HSE run on CaSiN2 (No. 33) finished: calculated least direct gap = 4.89 eV, calculated band gap with spin-orbit coupling = 4.81 eV [experiment: CaSiN2 (Pbca): optical gap 4.5 eV (at an unstated temperature, by diffuse reflectance); CaSiN2 (orthorhombic, Pbca): optical gap 4.16 eV (powder, diffuse reflection spectrum)]
r²SCAN run on Mn2Co11Pt7 (No. 2) finished: volume = 12.9 Å³ per atom
r²SCAN run on CoMn3N4 (No. 121) finished: resistivity times mean free path along worst axis = 20.8 ×10⁻¹⁶ Ω m², spin polarisation of current = 98 %
r²SCAN run on SrPdGeN (P4/nmm) finished: resistivity rise at 300 K = 0.38 % per K, resistivity at 77 K = 4.5 μΩ cm, resistivity of 8nm wire along best of three axes at 300 K = 45 μΩ cm, current weighted mean free path at 300 K = 8.9 nm, Drude lifetime at 300 K = 12 fs, electronic thermal conductivity by Wiedemann Franz at 300 K = 21 W/(m K)
r2SCAN+rVV10 run on CuInSe2(101) grown on CdGeAs2(101), lattice match 2 finished: work of separation = 0.73 J/m², shortest distance across = 2.57 Å, interface dipole = 0.12 eV
r²SCAN run on CdHfGeO5 (No. 15) finished: distance to the next valence band = 0.00 eV
SevenNet-l3i5 (machine-learned potential) run on Rb2MoO2S2 (No. 15) finished: lowest optical phonon at the zone centre (negative if imaginary) = 30.86 cm⁻¹
r2SCAN+U run on BaZnCoF6 (C2/c) finished: energy above hull = 29 meV/atom, density = 4.46 g/cm³
r2SCAN+U run on RbLiUBr5 (No. 15) finished: sizes of spin moments (with spin-orbit coupling, U) = 2.68 μB, net spin moment (with spin-orbit coupling) = 2.90 μB per formula unit
LDA run on Rb2Sn2PSb (No. 156) finished: hole mass (harmonic mean over directions) = 0.300 m_e
r²SCAN run on La2Ti3VO10(0 0 1) surface (No. 119), top layer O, then La, O, O, Ti, O and V and, on the other side, top layer TiO2, then O, La, O, O, Ti, O and V finished: mean surface energy = 1.32 J/m², mean tensile surface stress averaged over directions = 1.8 N/m
r²SCAN run on BaHfBi2 (R-3m) finished: lattice constant a = 4.457 Å, lattice constant c = 23.90 Å, density = 8.892 g/cm³, mean distance to the nearest neighbour = 3.151 Å, shortest distance from Ba to its first shell of neighbours = 3.503 Å, longest distance from Ba to its first shell of neighbours = 3.503 Å
HSE06+BSE run on ScB3N4 (No. 215) finished: binding energy of the lowest direct exciton = 0.294 eV, refractive index at 589 nm with excitons = 2.556
HSE run on GdBiO4 (C2/c), (010) surface, ending in 2 O over Gd, from the bulk band edges finished: surface electron affinity = 6.38 eV
r2SCAN+rVV10 run on CsNbSBr4 (No. 5) finished: bulk over shear modulus = 1.64, longitudinal sound speed = 2.42 km/s, transverse sound speed = 1.40 km/s, mean sound speed = 1.56 km/s, Debye temperature = 145 K, minimum lattice thermal conductivity = 0.29 W/(m K)
r²SCAN run on TiCrRuGa (No. 216) finished: magnetisation = 0.62 T, spin polarisation at Fermi level = -44 %
r2SCAN+rVV10 run on ML MoTe2 on a Rh(110) electrode finished: unrelaxed work of separation = 1.75 J/m², spacing = 2.28 Å, work function of the contact = 4.54 eV
SG4 run on Ta2Nb (No. 12) finished: density of states within about 0.4 eV of the Fermi level = 1.347 states/eV per atom
r2SCAN+rVV10 run on C6H14ClNO6 (No. 4) finished: volume = 8.7 Å³ per atom [experiment: volume 9.44 Å³/atom (295 K, diffraction)]
r2SCAN+rVV10 run on FeVTe2 (P21/c) finished: nearest neighbours (Fe–Fe) = 2.34 Å, nearest neighbours (Fe–Te) = 2.60 Å, nearest neighbours (Fe–V) = 2.68 Å
r2SCAN+rVV10 run on CsMgPuSe3 (Cmcm) finished: electron density of states mass = 18 m_e, effective density of conduction states at 300 K = 2e+21 per cm³, distance to the next conduction band of its spin = 0.00 eV, hole density of states mass = 27 m_e, effective density of valence states at 300 K = 3.5e+21 per cm³, distance to the next valence band of its spin = 0.00 eV
r²SCAN run on BaPd4Ge4 (No. 87) finished: resistivity times mean free path along worst axis = 32.4 ×10⁻¹⁶ Ω m²
r2SCAN+rVV10 run on AgAl3As2Te2 (No. 115), at 300 K finished: lattice thermal conductivity = 2.8 W/(m K), isotopically pure lattice thermal conductivity = 2.8 W/(m K), lattice thermal conductivity in 100 nm grains = 2.1 W/(m K), lattice thermal diffusivity = 2.0 mm²/s, isochoric heat capacity = 1.44 MJ/(m³ K), heat capacity weighted anharmonic linewidth percent of frequency = 2.0
r2SCAN and HSE06 run on PtScF6 (No. 2) finished: strongest infrared line = 462 cm-1, strongest infrared line's intensity = 1151 km/mol, total infrared intensity = 3508 km/mol, highest polar longitudinal frequency = 667 cm-1
r²SCAN run on Cu2FeGa (P4/mmm) finished: bulk modulus = 145 GPa
B3LYP run on ZnV2O6 (No. 38) finished: calculated smallest direct gap = 3.669 eV [experiment: ZnV2O6 (C2/m): smallest direct gap 2.6 eV (powder, diffuse reflectance)]
r²SCAN run on Zn2GeO4 (No. 91), at 300 K finished: frequency below which heat is carried in 100 nm grains (50%) = 73 cm-1, frequency below which heat is carried in 100 nm grains (90%) = 187 cm-1
OFR2 run on RbMoTeO6 (P312), +0.5% uniaxial strain along [0001] finished: volume = 16.7 Å³ per atom
HSE run on Si, As–N complex (As(Si)–N(Si)) finished: binding energy (positive if they attract) (As_Si(+1) + N_Si(-1) → As_Si–N_Si(0)) = 1.56 eV
r²SCAN run on Mg2Ni5GaB2 (P4/mbm) finished: resistivity times mean free path along worst axis = 16.7 ×10⁻¹⁶ Ω m²
r²SCAN run on Ca2ZnSbN (P4/mmm) (remark: metallic, and in good metals electrons carry most of the heat) finished: bulk over shear modulus = 1.41, longitudinal sound speed = 5.41 km/s, transverse sound speed = 3.27 km/s, mean sound speed = 3.61 km/s, Debye temperature = 396 K, minimum lattice thermal conductivity = 0.90 W/(m K)
r2SCAN with HSE06 band edges run on Gd2S3-type Y2O3 (No. 62), H interstitial finished: transition level above valence band (+1/-1) = 3.28 eV, transition level below conduction band (+1/-1) = 1.00 eV